DFT results

compound  symmetry  system  theory  calculated band gap [eV]  observed
wurtzite carborundum  -  -  hybrid DFT (HSE06)  3.2  band gap 3.3 eV (2H, indirect)
zinc blende cadmium(II) telluride  -  +3% biaxial strain in the (001) plane, other dimensions held  hybrid DFT (HSE06)  1.3  unstrained CdTe (F-43m): band gap 1.49 eV (300 K)
Ba$_{4}$LiB$_{3}$N$_{6}$  Im$\bar{3}$m  -  DFT (r2SCAN)  2.6  -
Mg$_{2}$KRbF$_{6}$  Fm$\bar{3}$m  -  DD-r2SCANH with spin-orbit coupling  13.3  -
bonacinaite (ScAsO$_{4}$·2H$_{2}$O)  -  -  DD-r2SCANH with spin-orbit coupling  8.8  -
AuCsTe  Pmma  -  DD-r2SCANH with spin-orbit coupling  2.1  -
caesium sodium bismuth chloride  Fm$\bar{3}$m  -  HSE06@PBE  4.7  optical gap 3.42 eV (UV-vis absorption)
Ni$_{2}$La$_{2}$I  Ama2  -  DFT (r2SCAN)  0.0  -
HfBa$_{2}$S$_{4}$  I4/mmm  -  G0W0 with spin-orbit coupling  2.0  -
lead dibromide  Cmce  isolated sheet, 1 layer  HSE06@PBE  3.6  bulk PbBr2 (Pnma): band gap 4.1 eV (8 K, two-photon excitation spectroscopy)
Lu2Ge2O5  P-3m1  -  r2SCAN+rVV10  0.8  -
MgZnO2  P4/mmm  +2.4% biaxial strain in the (001) plane  HSE06@PBE  3.2  Mg0.5Zn0.5O (alloy): band gap 4.5 eV (film)
Li3VO4  P-43m  -  hybrid DFT (HSE06)  5.5  Li3VO4 (Pmn21): optical gap 3.87 eV (single crystal, UV-visible transmission edge)
CdBaCs$_{2}$Sb$_{2}$  Pmc2$_{1}$  -  r2SCAN+rVV10  0.6  -
CsAu  P213  -  hybrid DFT (HSE06)  2.6  CsAu (Pm-3m): optical gap 2.5 eV (strong excitonic absorption threshold, weaker absorption at lower energies, optical absorption)
B1 lithium hydride  -  at 10 GPa  DFT (LDA)  2.3  -
TiLi$_{3}$NaO$_{4}$  Fmm2  -  r2SCANh  6.2  -
half-Heusler PtScSb  -  -  r2SCAN0  1.7  -
NaCl-type caesium fluoride  -  -  r2SCAN+D3(BJ)  6.2  band gap 10.0 eV
RbIn2NbSe6  P1  -  hybrid DFT (HSE06)  2.0  -
MgLa$_{3}$O$_{4}$N  P4/mmm  -  hybrid DFT (HSE06)  1.5  -
YOBr3  Cmc21  start: r²SCAN  GW (G₀W₀@r2SCAN)  3.4  -
Ca2Pd3Si  R-3m  -  DFT (r2SCAN)  0.0  -
WSi  Pm$\bar{3}$m  on the lattice of RuSi  DFT (r2SCAN)  0.0  -
Sn$_{6}$RhSc$_{2}$  Cmmm  -  DFT (r2SCAN)  0.0  -
AlGaBN$_{3}$  P3m1  -  hybrid DFT (HSE06)  1.3  -
wurtzite AlN  P63mc  -1% biaxial strain in the (0001) plane  HSE06@PBE  5.8  unstrained AlN (wurtzite, P63mc): band gap 6.2 eV (298 K)
TlLuS2  R-3m  -  r2SCAN+rVV10  1.4  -
rutile stannic oxide  -  +1.5% biaxial strain in the (001) plane  DFT (PBEsol)  0.7  SnO2 (P42/mnm): band gap 3.7 eV (n-type)
BeNa$_{2}$H$_{4}$  P2$_{1}$/m  -  hybrid DFT (HSE06)  5.7  -
AuTeI  P2$_{1}$/c  -  optB86b-vdW  0.4  optical gap 0.9 eV (approximate value, spectral reflectance)
AlB$_{7}$N$_{8}$  Pmm2  -  r2SCAN+D3(BJ)  2.6  -